Compound; System; Method; Remark; Result; experiment
t-zirconia; -; r²SCAN; doubtful: two programs disagree under PBEsol; lattice constant c 5.228 Å; a = 3.64, c = 5.27 Å (tetragonal)
scheelite-type yttrium orthovanadate; +1.2% biaxial strain in the (100) plane; HSE06; -; "lattice constant c 11.34 Å; density 4.739 g/cm³; mean distance to the nearest neighbour 1.820 Å; shortest distance from Y to its first shell of neighbours 2.353 Å; longest distance from Y to its first shell of neighbours 2.417 Å; strain normal to the (100) plane -1.117 %"; "unstrained YVO4 (I41/a): a = 5.032, c = 11.233 Å (powder, synchrotron X-ray diffraction); unstrained YVO4 (I41/amd): density 4.22 g/cm³ (298 K)"